## FePaTcO6 (P-31c, trigonal)
r2SCAN+U results
on-site magnetic moment m_Fe: 4.00 μ_B
on-site magnetic moment m_Pa: -0.05 μ_B
on-site magnetic moment m_Tc: -1.50 μ_B

## CdGaPS (R3m)
r2SCAN results
largest longitudinal component of the piezoelectric stress tensor in any direction: 0.15 C/m²
longitudinal d_max: 1.6 pC/N
largest shear piezoelectric modulus d: 2.5 pC/N
magnitude of the hydrostatic piezoelectric coefficient d_h: 0.3 pC/N
largest longitudinal piezoelectric voltage constant: 16.7 mV m/N
maximum thickness-mode electromechanical coupling coefficient k_t²: 0.2 %

## Mn2GaGe (I4/mmm, tetragonal)
r2SCAN results
volume per atom: 14.8 Å³ per atom

## Mg3Bi2 (R-3c, rhombohedral)
r2SCAN+rVV10 results
ratio of bulk to shear moduli (K/G): 1.92
v_l: 3.26 km/s
transverse elastic wave velocity v_t: 1.81 km/s
average sound velocity: 2.01 km/s
T_D: 196 K
minimum lattice thermal conductivity: 0.41 W m-1 K-1
observed: Mg3Bi2 (P-3m1): longitudinal speed of sound 3.12 km/s (polycrystal, resonant ultrasound spectroscopy), transverse speed of sound 1.52 km/s, Debye temperature 175 K (single crystal, calorimetric, T^3 term of low-temperature heat capacity)

## BaPd(NO2)4·H2O (P2_1/c, monoclinic)
r2SCAN results
per-atom electron population of the occupied Ba(5p) states: 6.0
Ba 5p-band center vs. VBM (occupied states): -11.23 eV
per-atom electron population of the occupied Pd(4d) states: 8.7
Pd 4d-band center vs. VBM (occupied states): -2.06 eV
per-atom electron population of the occupied N(2p) states: 2.5
N 2p-band center vs. VBM (occupied states): -7.67 eV

## MgZrCoRh (F-43m, cubic)
r2SCAN results
d ln M/d ln V: 2.37
inverse volume compressibility: 130 GPa

## Ti2Co3 (I4/mmm, tetragonal)
r2SCAN results
d ln M/d ln V: 1.47
inverse volume compressibility: 160 GPa

## K3Ba2NpSe6 (C2/m, monoclinic)
r2SCAN+rVV10 results
Np 5f-band center vs. VBM (occupied states): -0.93 eV
per-atom electron population of the occupied Se(4p) states: 5.0
Se 4p-band center vs. VBM (occupied states): -1.28 eV

## Nb2Fe5GaB2 (P4/mbm)
r2SCAN results
on-site magnetic moment m_Nb: -0.04 μ_B

## SnO (Cmce, orthorhombic)
a fit to the RPA's screening (on r2SCAN's bands) results
range-separation parameter μ: 1.26 Å⁻¹

## a-Zr33.33O66.67 (at.%), O-site Cl (ClO), mean over sites, Fermi level at the valence band's top, against Cl2 molecules and O2 molecules
HSE06 results
remark: this method failed its lab check; a learned potential made the glass
ΔH_f of the defect, charge state +1: -0.81 eV

## Cs2MgCdSbAs (I2_12_12_1, orthorhombic)
r2SCAN results
harmonic mean of the directional hole effective masses: 0.483 m0
Hill shear modulus: 12.74 GPa
Young's modulus (Voigt–Reuss–Hill average): 31.44 GPa
enthalpy of mixing ΔH_mix from the P-4m2 end members Cs2MgCdAs2 and Cs2MgCdSb2: 10.31 meV per atom
ν_VRH: 0.234
aggregate compressional wave velocity V_P: 2.757 km/s

## UO2Cl2 (Pnma), interstitial H
r2SCAN with HSE06 band edges results
PL FWHM (300 K, electron capture, initial charge +1): 0.47 eV

## Ti6Ga2C (Fm-3m)
r2SCAN results
d ln M/d ln V: 5.82
inverse volume compressibility: 131 GPa

## ordered Ba0.5Sr0.5Pt (P-6m2, hexagonal)
r2SCAN results
PDOS(E_F) of barium 5d orbitals per eV per atom of Ba: 0.27
PDOS(E_F) of strontium 4d orbitals per eV per atom of Sr: 0.19
PDOS(E_F) of platinum 5d orbitals per eV per atom of Pt: 0.058

## CaCo2As2 (I4/mmm, tetragonal)
r2SCAN results
PDOS(E_F) of calcium 3d orbitals per eV per atom of Ca: 0.24
PDOS(E_F) of cobalt 3d orbitals per eV per atom of Co: 0.62
PDOS(E_F) of arsenic 4s orbitals per eV per atom of As: 0.028
PDOS(E_F) of arsenic 4p orbitals per eV per atom of As: 0.22

## YAuAl4Ge2 (R-3m, rhombohedral)
r2SCAN results
intraband plasma frequency: 3.92 eV
rms band velocity at the Fermi level: 8.00 ×10⁵ m/s
λ × ρ_0: 26.3 ×10⁻¹⁶ Ω m²
lowest Drude plasma frequency: 2.04 eV
ω_p,max: 4.57 eV
ρλ product along the best axis: 19.2 ×10⁻¹⁶ Ω m²

## Mg2TeSe (I-42d)
r2SCAN+rVV10 results
heat of formation: -1.23 eV atom⁻¹

## InSn4Te5 (R-3m, rhombohedral)
r2SCAN+rVV10 results
B_0: 47 GPa

## Ca2Zn3O5 (R-3m)
PBEsol results
wavenumber of the lowest-lying optical phonon at the Brillouin zone centre (negative if imaginary): 74.65 cm^-1
directionally averaged lattice thermal conductivity κ_L at room temperature: 3.224 W m-1 K-1
κ_L (⊥ c, 300 K): 3.516 W m-1 K-1
lattice thermal conductivity parallel to c (300 K): 2.641 W m-1 K-1
mean κ_lat of the monoisotopic crystal at room temperature: 3.241 W m-1 K-1

## Au3Ge (I4/mmm)
PBEsol results
density: 16.01 g/cm^3
mean nearest-neighbour distance: 2.888 Å
length of lattice vector a: 4.125 Å
lattice parameter c: 8.086 Å
shortest Au nearest-neighbor distance: 2.888 Å

## crystalline Ni3Ru on amorphous HfO2
r2SCAN with HSE06 band edges results
remark: a learned potential made the glass; doubtful
p-type Schottky barrier height: 3.558 eV

## L10 AuCu, Cu-site Co (CoCu), 1 in 16
r2SCAN results
mean density of states in a window of roughly ±0.4 eV centred on E_F: 0.304 states/eV per atom
net spin magnetisation per cell: 2.056 μ_B
maximum site-projected spin moment: 2.139 μ_B

## HfTiMoCu (F-43m, cubic)
PET-OMat-S (machine-learned potential) results
B_0: 143 GPa